Experimental results

EuIrSn2 (Cmcm, Z = 4, X-ray diffraction) was studied experimentally, and its volume of the conventional unit cell equals 367.1 Å³. As measured, CsVF4 (Pmmn, 24 atoms per cell, 295 K) is found to have a volume of the conventional unit cell of 396.5 Å³.